Computed values

trigonal PtSe2(0001)/hexagonal TaB2(0001) interface
functional: r²SCAN+rVV10
ideal work of separation: 2.20 J m⁻²
shortest nearest-neighbour distance across the interface: 2.54 Å
contact potential difference Φ(PtSe2) − Φ(TaB2): 0.0185 eV

Mg2B25(100) (space group P-4n2), outermost layer Mg2B, subsurface 2 B and, on the other side, outermost layer 2 B, subsurface 2 B and B
functional: r2SCAN meta-GGA
average surface formation energy: 2.70 J m⁻²
azimuthally averaged mean surface stress (tensile > 0): 1.1 N/m

CrSi4O10 (space group P-1)
functional: r²SCAN+U
mean atomic volume: 15.3 Å3/atom

Ho2Ru2O7 (space group Fd-3m)
functional: r²SCAN shifted to the HSE06 gap
direct absorption coefficient at 589 nm: 9.9 per μm
theoretical maximum power conversion efficiency of a 0.5 μm thick solar cell from direct absorption: 21.3 %

orthorhombic Sb2Se3, selenium vacancy diffusion, ion charge: -2, path: the easiest
functional: r²SCAN+rVV10 on a learned potential's paths
diffusion energy barrier: 0.66 eV

Y2InAlN4 (space group P3m1)
functional: GGA-PBEsol
E_f: -1.05 eV/atom

amorphous Se0.63Te0.19As0.18
functional: r²SCAN with HSE06's shift
remark: a learned potential made the glass
n (λ = 1550 nm): 3.118

In2AsP (space group I-42d), neutral V_{P}, P-rich
functional: r²SCAN+rVV10
defect formation energy without geometry optimisation: 2.91 eV
ΔM_tot: 0.9 μB

CsRh5Se8 (space group C2/m)
functional: r2SCAN meta-GGA
mean atomic volume: 21.9 Å3/atom

Rh2Zn3Sn2 (space group P63/mmc)
functional: r2SCAN meta-GGA
shear modulus: 40.6 GPa
Young's modulus: 110 GPa
Poisson ratio: 0.35
density: 8.71 g/cm3
K: 125 GPa
A^U: 0.09

TaRu2Te6 (space group C2/m)
functional: r²SCAN+rVV10
mean net atomic charge of Ru from Bader analysis: -0.12 e
mean net atomic charge of Ta from Bader analysis: 1.31 e
mean net atomic charge of Te from Bader analysis: -0.18 e

vacancy-ordered double perovskite Rb2SnBr6
functional: HSE06 hybrid DFT
lattice parameter along the a axis: 10.956 Å
observed: a = 10.577 Å (single crystal, 101 K, single-crystal X-ray diffraction)

Cu2InGaSe2Te2 (space group C2), (001) biaxial strain, ε = +1.5%
functional: PET-OMAD-S (machine-learned potential)
elastic strain energy: 3.586 meV/atom
average in-plane stress (tensile positive): 1.476 GPa

V2Nb2CN3 (space group P4mm)
functional: HSE06 hybrid DFT
E_f: -0.87 eV/atom

Ta2Rh5Pt (space group Pbam)
functional: r2SCAN meta-GGA
number of electrons in occupied 5d states per Ta atom: 3.7
occupied Ta 5d band center relative to the Fermi level: -3.58 eV
number of electrons in occupied 4d states per Rh atom: 8.2
occupied Rh 4d band center relative to the Fermi level: -3.15 eV
number of electrons in occupied 5d states per Pt atom: 8.8
occupied Pt 5d band center relative to the Fermi level: -4.28 eV

ZnBeS2 (space group Cm)
functional: r2SCAN meta-GGA
effective electron mass at 11° to the c direction: 0.41 m₀
electron effective mass along b: 0.65 m₀
electron effective mass at 11° from the normal to the bc plane: 0.72 m₀

I4/m Ti4O5(100) on P63/mmc Ti(0001)
functional: r²SCAN+rVV10
ideal work of separation: 3.46 J m⁻²
shortest nearest-neighbour distance across the interface: 2.08 Å
contact potential difference Φ(Ti4O5) − Φ(Ti): -1.94 eV

MgY2Rh2 (space group Immm), under an applied pressure of 1.5 GPa
functional: r2SCAN meta-GGA
lattice parameter along the a axis: 4.195 Å
unit-cell parameter b: 5.929 Å
c-axis length: 8.243 Å
density: 6.608 g/cm3
mean nearest-neighbour distance: 2.755 Å
shortest Rh nearest-neighbour distance: 2.639 Å

Sc8Ti9PtB36(01-15) (space group R-3m)
functional: r2SCAN meta-GGA
surface energy γ: 3.09 J m⁻²

GaAlN2 (space group Pmc21), V_{N}, 2b (0.5 0.34 0.87), allowed μ_i giving the lowest defect E_form
functional: r²SCAN with HSE06 band edges
remark: further charges may be stable
formation energy ΔE_f with the Fermi level at the center of the bandgap: 2.33 eV

KYbSe2 (space group R-3m)
functional: r²SCAN+rVV10
absolute value of the spin moment μ_S at the Yb site (SOC included): 0.61 μB

Na3Si17 (space group Fd-3m)
functional: HSE06+D3
lattice parameter along the a axis: 14.526 Å
observed: a = 14.717 Å (single crystal, X-ray diffraction from)

CaMg3GeN4 (space group Cm), V_{Ca}
functional: DD-RSH-CAM
charge-state transition level (-/2-) referenced to the VBM: 1.53 eV
charge-state transition level (-/2-) under the CBM: 1.37 eV

NaYSiO4 (space group Pnma)
functional: r2SCAN meta-GGA
phonon cutoff frequency: 1060 cm⁻¹
zone-center wavenumber ν_LO of the highest longitudinal mode: 1060 cm⁻¹
phonon band center: 410 cm⁻¹
first-moment Debye temperature: 787 K
width of the largest phonon bandgap: 175 cm⁻¹
ZPVE: 76.3 meV/atom